{"compound": "Ni9Ga2S2", "space_group": "I-4m2", "method": "DFT-r2SCAN", "energy above hull [meV/atom]": 5, "cohesive energy [eV/atom]": 4.45, "states at Fermi level [per eV per atom]": 0.61, "unenhanced Sommerfeld coefficient [mJ/(mol K²)]": 18.6, "density [g/cm³]": 7.81}
{"compound": "Y5Ni2Ga", "space_group": "No. 140", "method": "DFT-r2SCAN", "energy above hull [meV/atom]": 25, "cohesive energy [eV/atom]": 4.47, "states at Fermi level [per eV per atom]": 0.93, "unenhanced Sommerfeld coefficient [mJ/(mol K²)]": 17.52, "density [g/cm³]": 5.54}
{"compound": "Sc8AsTe4Se3", "space_group": "No. 166", "method": "DFT-r2SCAN", "energy above hull [meV/atom]": 47, "cohesive energy [eV/atom]": 4.78, "states at Fermi level [per eV per atom]": 0.48, "unenhanced Sommerfeld coefficient [mJ/(mol K²)]": 18.2, "density [g/cm³]": 5.36, "formation energy with spin-orbit coupling [eV/atom]": -1.543}
{"compound": "AlB2-type tantalum diboride (TaB2)", "space_group": "No. 191", "method": "DFT-r2SCAN", "energy above hull [meV/atom]": 64, "cohesive energy [eV/atom]": 7.46, "states at Fermi level [per eV per atom]": 0.31, "unenhanced Sommerfeld coefficient [mJ/(mol K²)]": 2.22, "density [g/cm³]": 12.3, "formation energy with spin-orbit coupling [eV/atom]": -0.673, "observed": "cohesive energy = 502.9 kcal/mol (derived from the formation enthalpy), density = 12.38 g/cm³, formation enthalpy = -0.6519 eV/atom (298 K, fluorine bomb calorimetry)"}